Formula, Symmetry, System, Functional, Remark, Result, lab value
MnS2, -, "2D sheet, parallel-stacked bilayer, S on top of S", PBE+D3(BJ), -, density of states within about 0.2 eV of the Fermi energy 0.328 states/eV per atom; spin polarization ratio near the Fermi energy -20.71 %; maximum local spin moment 2.658 μB; binding energy per unit area between the two layers 0.254 J/m^2, -
B1 LaTe, -, -, PBEsol, -, density of states within about 0.4 eV of the Fermi energy 0.634 states/eV per atom, -
monoclinic GaTl3S3, "C2/c, #15", -, optB86b-vdW, -, crystal density 7.02 g/cc; formation energy ΔEcp relative to the most competing phases 15 meV/atom, -
TlAg3Se2, C2/m, -, r2SCAN+rVV10, -, "m*_DOS,e 0.48 m₀; smallest principal value of the conduction-band effective mass tensor 0.20 m₀; largest principal value of the conduction-band effective mass tensor 0.79 m₀; interband spacing to the next-higher band at the electron band edge 0.42 eV; density of states effective mass of holes mdh 2.38 m₀; effective hole mass mh* along the direction of smallest mass 0.35 m₀", -
K2NaP, P63/mmc, -, r2SCAN+rVV10, -, crystal density 1.85 g/cc; formation energy ΔEcp relative to the most competing phases -23 meV/atom; cohesive energy 2.06 eV per atom, -
tetragonal ZnBeS2, "P-4m2, #115", under uniaxial strain of -2.4% in the [001] direction, HSE06, -, calculated VBM–CBM gap 4.07 eV, -
orthorhombic TcFeO3, "Pna21, #33", -, r2SCAN+U, -, volume per atom 10.5 Å3/atom, -
rhombohedral MoS2, -, "2D sheet, 3 monolayers", PBE+D3(BJ), -, cleavage energy Ecl 0.55 J/m^2, -
"TiN on nitride planes Al·Al·Al·Al·Al·Al·Al·Ga·Ga·Ga·Ga on GaN at −1% strain, In in channel plane 3", -, -, PBEsol, planes in order from the GaN, sheet electron density 12.5 10¹²/cm²; mean barrier height ⟨ΦB⟩ 1.74 eV; buckling height of the least buckled nitride plane 0.58 Å; 2DEG depth 5.73 Å; subband splitting ΔE 1.03 eV, -
tetragonal Cu2CaNaSb4, "P4mm, #99", "wavelength: 633, thickness: 10", PBEsol, -, "minimum principal-axis plasma energy ħω_p,min 2.94 eV; plasma frequency anisotropy ωp,mid/ωp,max along the principal axes 1; width of the transparency window above the lowest plasmon 0.00 eV; R(633 nm) 69 %; −Re(ε)/Im(ε) at a wavelength of 633 nm 1.32; L* 81", -
LiNiSbO4, Imma, -, r2SCAN, -, magnetic moment 0.00 μB per atom, -
cubic GaCo3, "Fm-3m, #225", -, r2SCAN, -, crystal density 8.96 g/cc; cohesive energy 4.34 eV per atom; electronic DOS g(EF) 0.759 per eV per atom, -
tetragonal AlBAs2, "P-4m2, #115", -, WC, doubtful: it includes the strain energy of another functional's geometry, "E_mix (ref. AlAs and BAs, both F-43m) 218.7 meV/atom", -
trigonal GaCuNi, "P3m1, #156", using the NiCuAl cell parameters, PBEsol, -, bulk resistivity at room temperature 8.7 μΩ cm, -
trigonal CsRb3C2N4, "P-3m1, #164", -, r2SCAN, -, crystal density 3.27 g/cc; formation energy ΔEcp relative to the most competing phases 50 meV/atom; cohesive energy 4.24 eV per atom, -
cubic Ag2O, Pn-3m, -, r2SCAN+rVV10, -, volume per atom 17.6 Å3/atom, volume = 17.98 Å³/atom (diffraction)
SrHg2, P6/mmm, -, r2SCAN, -, crystal density 9.45 g/cc; formation energy ΔEcp relative to the most competing phases -45 meV/atom; cohesive energy 1.47 eV per atom; electronic DOS g(EF) 0.54 per eV per atom, -
tetragonal In2AuCuSe4, "P-42m, #111", -, r2SCAN+rVV10, -, compression modulus 36 GPa, -
2H-MoTe2, P63/mmc, -, r2SCAN, -, volume per atom 27.0 Å3/atom, volume = 24.96 Å³/atom (diffraction)
trigonal Tl3Fe3O9B2, "P321, #150", -, r2SCAN, the magnetic order is undecided, maximum magnetic moment on an individual atom 3.69 μB; magnetization 0.00 T; FM stabilisation energy against the most favourable competing order -244 meV per magnetic atom, -
NaBaPtH5, Imm2, -, r2SCAN, -, volume per atom 14.8 Å3/atom, -
FeSe, -, 2D sheet, PBE, -, density of states within about 0.4 eV of the Fermi energy 0.705 states/eV per atom, -
orthorhombic TaPbS3, "Pma2, #28", -, r2SCAN+rVV10, -, crystal density 7.13 g/cc; formation energy ΔEcp relative to the most competing phases 35 meV/atom; cohesive energy 5.09 eV per atom; electronic DOS g(EF) 0.50 per eV per atom, TaPbS3 (orthorhombic): density = 7.51 g/cm³ (X-ray density from lattice parameters)
tetragonal Ga2Ru2CeB, "P4/mmm, #123", -, r2SCAN, -, volume per atom 16.2 Å3/atom, -